| Compound | Space group | Case | Functional | Result | experimental value |
|---|---|---|---|---|---|
| C1 Cd1 Ti3 | Pm-3m | - | PET-OMAD-S (machine-learned potential) | lowest zone-center optical phonon frequency (negative if imaginary) 159.2 cm⁻¹; linear CTE α_avg (300 K) 7.315 ×10⁻⁶ K⁻¹; thermodynamic Grüneisen parameter γth at room temperature 1.364; constant-pressure heat capacity at room temperature 105.55 J/(mol K); absolute entropy at 298.15 K 121.30 J/(mol K) | - |
| FrAlHBr3 | P21/c | - | r²SCAN+rVV10, harmonic | r2SCAN ratio of the top to the bottom of the first phonon gap (1 if gapless) 1.19; phonon zero-point energy computed with the r2SCAN functional 51.5 meV per atom; vibrational contribution to the entropy at 298 K using the r²SCAN functional 252.6 J/(mol K) | - |
| hcp ruthenium (Ru) | P63/mmc | at 9 gigapascals | PET-OMAD-S (machine-learned potential) | lowest zone-center optical phonon frequency (negative if imaginary) 215.5 cm⁻¹; linear CTE α_avg (300 K) 5.227 ×10⁻⁶ K⁻¹; linear thermal expansion coefficient perpendicular to the c axis at room temperature 3.947 ×10⁻⁶ K⁻¹; c-axis coefficient of thermal expansion (CTE) at room temperature 7.786 ×10⁻⁶ K⁻¹; thermodynamic Grüneisen parameter γth at room temperature 1.948; constant-pressure heat capacity at room temperature 22.95 J/(mol K) | Ru (P63/mmc) at ambient pressure: linear thermal expansion coefficient = 6.4 10⁻⁶/K (polycrystal, 298 K, CRC Handbook value), linear thermal expansion coefficient = 8.6 10⁻⁶/K (along c, 293 K), heat capacity = 24.1 J/(mol K) (293 K); Ru (hcp, P63/mmc) at ambient pressure: linear thermal expansion coefficient = 6.7 10⁻⁶/K (in the basal plane, 300 K) |
| Be1 Cl4 Hg1 | P42/m | - | a learned potential, harmonic, at constant volume, on a structure that the potential relaxed and DFT didn't | constant-volume heat capacity CV at 298 K (MLIP, harmonic approximation) 130.8 J/(mol K) | - |
| Al1 Li1 Pt2 | I4/mmm | - | PBEsol, harmonic | edge ratio ν_high/ν_low of the lowest-frequency vibrational band gap calculated with PBEsol (1 if no gap opens) 1.82; PBEsol zero-point energy 45.1 meV per atom; vibrational entropy at 298 K (PBEsol) 113.2 J/(mol K); harmonic Cv(298 K) from PBEsol 86.8 J/(mol K) | - |
| Ca6BiAsN2 | P4/mmm | - | a learned potential, harmonic, on a structure that the potential relaxed and DFT didn't | upper edge divided by lower edge of the lowest-frequency gap in the phonon spectrum computed with a machine-learning force field (1 without a gap) 1; zero-point energy from a machine-learned potential 39.4 meV per atom; vibrational contribution to the entropy at T = 298 K (ML potential) 303 J/(mol K) | - |
| Cd1 Mg1 Se2 | P3m1 | - | DFT (PBEsol) | lowest zone-center optical phonon frequency (negative if imaginary) 40.50 cm⁻¹; linear CTE α_avg (300 K) 3.511 ×10⁻⁶ K⁻¹; linear thermal expansion coefficient perpendicular to the c axis at room temperature 4.408 ×10⁻⁶ K⁻¹; c-axis coefficient of thermal expansion (CTE) at room temperature 1.717 ×10⁻⁶ K⁻¹; thermodynamic Grüneisen parameter γth at room temperature 0.364; constant-pressure heat capacity at room temperature 94.32 J/(mol K) | - |
| Ge1 Yb2 | Fm-3m | - | PBEsol, quasi-harmonic to first order, at constant pressure, with the electrons' part, if any | constant-pressure heat capacity at room temperature calculated with PBEsol 78.0 J/(mol K) | - |
| matlockite-type BaFCl | - | at 6 gigapascals | DFT (PBEsol) | lowest zone-center optical phonon frequency (negative if imaginary) 84.18 cm⁻¹; linear CTE α_avg (300 K) 12.69 ×10⁻⁶ K⁻¹; thermodynamic Grüneisen parameter γth at room temperature 1.548; constant-pressure heat capacity at room temperature 70.77 J/(mol K); absolute entropy at 298.15 K 95.34 J/(mol K) | - |
| Ba1 Ge2 Mg2 O7 | Cmcm | - | r²SCAN, quasi-harmonic to first order, at constant pressure, with the electrons' part, if any | CP (r²SCAN, T = 300 K) 222 J/(mol K) | - |
| Ge1 Ni1 Ta1 | Pnma | element: Ge | r²SCAN, harmonic | r2SCAN ratio of the top to the bottom of the first phonon gap (1 if gapless) 1.05; phonon zero-point energy computed with the r2SCAN functional 34.0 meV per atom; vibrational contribution to the entropy at 298 K using the r²SCAN functional 94.8 J/(mol K); Ge phonon band center from r2SCAN 222 cm⁻¹; ⟨F⟩_Ge (r²SCAN) 236 N/m; square root of the one-axis MSD of germanium atoms at 0 K calculated with the r²SCAN functional 0.0361 Å | - |
| cubic zinc selenide (ZnSe) | - | - | DFT (LDA) | linear CTE α_avg (300 K) 6.673 ×10⁻⁶ K⁻¹; thermodynamic Grüneisen parameter γth at room temperature 0.799; constant-pressure heat capacity at room temperature 47.32 J/(mol K); absolute entropy at 298.15 K 70.60 J/(mol K) | linear thermal expansion coefficient = 7.8 10⁻⁶/K (sphalerite), Grüneisen parameter = 0.75 (high-temperature value, thermal expansion), heat capacity = 51.2 J/(mol K) (polycrystal, CVD), standard entropy = 16.8 cal/(mol K) (298 K) |
| YNbO4 (yttrium niobate) | P2/c | - | PBEsol, quasi-harmonic to first order, at constant pressure, with the electrons' part, if any | constant-pressure heat capacity at room temperature calculated with PBEsol 115.2 J/(mol K) | - |
| Ca4 Se3 Te1 | Pm-3m | - | DFT (PBEsol) | linear CTE α_avg (300 K) 15.74 ×10⁻⁶ K⁻¹; thermodynamic Grüneisen parameter γth at room temperature 1.544; constant-pressure heat capacity at room temperature 195.36 J/(mol K); absolute entropy at 298.15 K 294.96 J/(mol K) | - |
| C1 N1 Na1 O1 | R3m | - | DFT (PBEsol) | absolute entropy at 298.15 K 95.48 J/(mol K) | standard entropy = 96.64 J/(mol K) (298.15 K, critically evaluated thermochemical data) |
| cubic perovskite strontium ferrate(IV) (SrFeO3) | Pm-3m | - | r²SCAN+U, harmonic, at constant volume | r2SCAN+U harmonic constant-volume heat capacity at 298 K 104.5 J/(mol K) | - |
| In2BP3 | I-4m2 | - | PET-OMAD-S (machine-learned potential) | lowest zone-center optical phonon frequency (negative if imaginary) 53.69 cm⁻¹; linear CTE α_avg (300 K) 4.879 ×10⁻⁶ K⁻¹; thermodynamic Grüneisen parameter γth at room temperature 0.702; constant-pressure heat capacity at room temperature 128.04 J/(mol K); absolute entropy at 298.15 K 157.62 J/(mol K) | - |
| rock-salt scandium nitride (ScN) | Fm-3m | - | PET-OMAD-S (machine-learned potential) | linear CTE α_avg (300 K) 7.952 ×10⁻⁶ K⁻¹; thermodynamic Grüneisen parameter γth at room temperature 1.650; constant-pressure heat capacity at room temperature 37.84 J/(mol K); absolute entropy at 298.15 K 29.60 J/(mol K) | linear thermal expansion coefficient = 8.4 10⁻⁶/K (face-centred cubic, 293 to 1343 K), heat capacity = 37 J/(mol K), standard entropy = 7.1 cal/(mol K) (298 K) |
| Ag1 Ba1 F1 S1 | P4/nmm | - | DFT (PBEsol) | lowest zone-center optical phonon frequency (negative if imaginary) 49.55 cm⁻¹; linear CTE α_avg (300 K) 20.67 ×10⁻⁶ K⁻¹; thermodynamic Grüneisen parameter γth at room temperature 1.955; constant-pressure heat capacity at room temperature 98.04 J/(mol K); absolute entropy at 298.15 K 150.60 J/(mol K) | - |
| diamond cubic silicon (Si) | - | - | PET-OMAD-S (machine-learned potential) | linear CTE α_avg (300 K) 1.890 ×10⁻⁶ K⁻¹; thermodynamic Grüneisen parameter γth at room temperature 0.300; constant-pressure heat capacity at room temperature 20.11 J/(mol K); absolute entropy at 298.15 K 20.22 J/(mol K) | linear thermal expansion coefficient = 2.6 10⁻⁶/K (diamond cubic, 300 K), Grüneisen parameter = 0.44 (single crystal, 300 K), heat capacity = 19.7 J/(mol K) (fcc, 293 K), standard entropy = 18.7 J/(mol K) (298.2 K, heat capacity integration) |
| Ge2 Mo1 Ti1 Zr2 | Immm | - | a learned potential, harmonic, on a structure that the potential relaxed and DFT didn't | upper edge divided by lower edge of the lowest-frequency gap in the phonon spectrum computed with a machine-learning force field (1 without a gap) 1; zero-point energy from a machine-learned potential 36.6 meV per atom; vibrational contribution to the entropy at T = 298 K (ML potential) 172.2 J/(mol K) | - |
| Ga2 N1 P1 | P3m1 | - | PET-OMAD-S (machine-learned potential) | lowest zone-center optical phonon frequency (negative if imaginary) 91.36 cm⁻¹; linear CTE α_avg (300 K) 5.225 ×10⁻⁶ K⁻¹; linear thermal expansion coefficient perpendicular to the c axis at room temperature 1.522 ×10⁻⁶ K⁻¹; c-axis coefficient of thermal expansion (CTE) at room temperature 12.63 ×10⁻⁶ K⁻¹; thermodynamic Grüneisen parameter γth at room temperature 0.763; constant-pressure heat capacity at room temperature 82.72 J/(mol K) | - |
| B4 Fe3 Mn2 | Immm | - | PBEsol, quasi-harmonic to first order, at constant pressure, with the electrons' part, if any | constant-pressure heat capacity at room temperature calculated with PBEsol 168.3 J/(mol K) | - |
| Ir1 Y3 | Pnma | - | a learned potential, harmonic, on a structure that the potential relaxed and DFT didn't | upper edge divided by lower edge of the lowest-frequency gap in the phonon spectrum computed with a machine-learning force field (1 without a gap) 1; zero-point energy from a machine-learned potential 21.8 meV per atom; vibrational contribution to the entropy at T = 298 K (ML potential) 167.2 J/(mol K) | - |
| Na2 O6 Te1 Ti1 | P21/c | - | r²SCAN, harmonic | r2SCAN ratio of the top to the bottom of the first phonon gap (1 if gapless) 1.09; phonon zero-point energy computed with the r2SCAN functional 66.0 meV per atom; vibrational contribution to the entropy at 298 K using the r²SCAN functional 188 J/(mol K) | - |
| Gd1 H2 Ir1 | P63/mmc | element: H | a learned potential, harmonic, at constant volume, on a structure that the potential relaxed and DFT didn't | constant-volume heat capacity CV at 298 K (MLIP, harmonic approximation) 55.6 J/(mol K) | - |
| Gd1 H4 Ir2 Sc1 | Amm2 | element: H | a learned potential, harmonic, on a structure that the potential relaxed and DFT didn't | upper edge divided by lower edge of the lowest-frequency gap in the phonon spectrum computed with a machine-learning force field (1 without a gap) 2.94; zero-point energy from a machine-learned potential 126.6 meV per atom; vibrational contribution to the entropy at T = 298 K (ML potential) 159.2 J/(mol K); centroid of the H partial VDOS from a machine-learned force field (MLFF) 1224 cm⁻¹; one-dimensional root-mean-square displacement of hydrogen at 298 K (MLIP) 0.139 Å | - |
| H3 Ni4 | I-42m | element: H | PBEsol, harmonic | edge ratio ν_high/ν_low of the lowest-frequency vibrational band gap calculated with PBEsol (1 if no gap opens) 3.25; PBEsol zero-point energy 118.2 meV per atom; vibrational entropy at 298 K (PBEsol) 137.2 J/(mol K); harmonic Cv(298 K) from PBEsol 100.8 J/(mol K); H-projected mean phonon frequency from PBEsol 1252 cm⁻¹; 1D u_rms (H, 298 K, PBEsol) 0.151 Å | - |
| Ba1 Cs1 F1 S1 | P4/nmm | - | r²SCAN, harmonic, at constant volume | harmonic heat capacity CV at 298 K (r2SCAN) 96.8 J/(mol K) | - |
| CaBeF4 (calcium fluoroberyllate) | I41/a | - | PBEsol, quasi-harmonic to first order, at constant pressure | constant-pressure heat capacity at room temperature calculated with PBEsol 119.4 J/(mol K) | - |
| Ca1 Mg2 Sb2 | P-3m1 | - | PET-OMAD-S (machine-learned potential) | lowest zone-center optical phonon frequency (negative if imaginary) 77.16 cm⁻¹; linear CTE α_avg (300 K) 16.16 ×10⁻⁶ K⁻¹; linear thermal expansion coefficient perpendicular to the c axis at room temperature 10.72 ×10⁻⁶ K⁻¹; c-axis coefficient of thermal expansion (CTE) at room temperature 27.03 ×10⁻⁶ K⁻¹; thermodynamic Grüneisen parameter γth at room temperature 1.356; constant-pressure heat capacity at room temperature 120.70 J/(mol K) | - |
| Cd3 Hg1 S4 | Cm | - | PET-OMAD-S (machine-learned potential) | linear CTE α_avg (300 K) 2.088 ×10⁻⁶ K⁻¹; thermodynamic Grüneisen parameter γth at room temperature 0.241; constant-pressure heat capacity at room temperature 186.16 J/(mol K); absolute entropy at 298.15 K 309.44 J/(mol K) | - |